DFT results

crystal	space group	case	theory	remark	atomic volume [A^3/atom]	experimental value
Z-phase CrNbN	-	-	AM05	-	11	volume 11.36 Å³/atom (diffraction)
tetragonal SnIn	P4/mmm, no. 123	at 2 GPa	MACE-MPA-0 (machine-learned potential)	doubtful: it relaxed to a cell whose proportions differ from the given one's by over 8%	26	-